Calculated properties

| Crystal | Space group | System | Method | Result | experiment |
|---|---|---|---|---|---|
| Ag3InGa2O6 | C2/m | - | PET-OMAD-S (machine-learned potential) | mean linear thermal expansion coefficient at 300 K 8.657 10⁻⁶/K; mean Grüneisen parameter at 300 K 1.310; heat capacity at constant pressure at 300 K 245.6 J/(mol K); entropy at 298.15 K 288.0 J/(mol K) | - |
| DyZn12 | I4/mmm | - | DFT-r2SCAN | energy above hull 0.0 meV/atom; states at Fermi level 0.18 per eV per atom; unenhanced Sommerfeld coefficient 5.5 mJ/(mol K²); density 8.04 g/cm³ | - |
| Mn9Fe2N8 | C2/m | - | DFT-r2SCAN | energy above hull 59 meV/atom; cohesive energy 4.50 eV/atom; states at Fermi level 0.26 per eV per atom; unenhanced Sommerfeld coefficient 11.8 mJ/(mol K²); density 6.26 g/cm³ | - |
| VIr2Rh | P4/mmm | +2% biaxial strain in the (110) plane | PBEsol+DMFT | electronic heat capacity coefficient γ 5.756 mJ/(mol K²) | - |
| hexagonal FeGe | P6/mmm | +3% uniaxial strain along [0001] | PBEsol+DMFT | electronic heat capacity coefficient γ 53.50 mJ/(mol K²) | FeGe (P213): Sommerfeld coefficient = 10.6 mJ/(mol K²) (at low temperatures, from the heat capacity, on single crystals) |
| LaPtSnSi | P21/m | - | DFT-r2SCAN | energy above hull 0.0 meV/atom; cohesive energy 5.44 eV/atom; states at Fermi level 0.34 per eV per atom; unenhanced Sommerfeld coefficient 3.24 mJ/(mol K²); density 8.84 g/cm³; formation energy with spin-orbit coupling -1.048 eV/atom | - |
| NiSbAs | Pmn2_1 | (100) surface plane, film thickness 9.3 Å | PBEsol+DMFT | electronic heat capacity coefficient γ 3.195 mJ/(mol K²) | - |
| Ag3Ti3S8 | R-3m | - | DFT-r2SCAN | energy above hull 35 meV/atom; cohesive energy 4.28 eV/atom; states at Fermi level 0.34 per eV per atom; unenhanced Sommerfeld coefficient 11.2 mJ/(mol K²); density 4.27 g/cm³ | - |
| Ta5Mn4P4 | I4/m | - | DFT-r2SCAN | energy above hull 21 meV/atom; cohesive energy 5.81 eV/atom; states at Fermi level 0.49 per eV per atom; unenhanced Sommerfeld coefficient 15.1 mJ/(mol K²); density 11.76 g/cm³; formation energy with spin-orbit coupling -0.714 eV/atom | - |
| Fe2O3 | Imm2 | - | harmonic phonons (r²SCAN, with PBEsol+U's Born charges) | ratio of the lowest phonon gap's upper edge to its lower (1 if there is no gap) by r2SCAN 1.1; zero-point energy by r2SCAN 66.1 meV per atom; vibrational entropy at 298 K by r2SCAN 105.5 J/(mol K); harmonic heat capacity at 298 K by r2SCAN 95.0 J/(mol K) | Fe2O3 (R-3c): standard entropy = 87.4 J/(mol K) (from free-energy function at 298.15 K); Fe2O3 (haematite, R-3c): heat capacity = 103.85 J/(mol K) (298 K) |
| SrCuAu4Ga2 | R-3m | - | DFT-r2SCAN | energy above hull 94 meV/atom; cohesive energy 3.49 eV/atom; states at Fermi level 0.34 per eV per atom; unenhanced Sommerfeld coefficient 6.40 mJ/(mol K²); density 11.44 g/cm³; formation energy with spin-orbit coupling -0.363 eV/atom | - |
| ZrCu2Zn | P63/mmc | - | DFT-r2SCAN | energy above hull 12 meV/atom; cohesive energy 3.97 eV/atom; states at Fermi level 0.52 per eV per atom; unenhanced Sommerfeld coefficient 4.88 mJ/(mol K²); density 7.82 g/cm³ | - |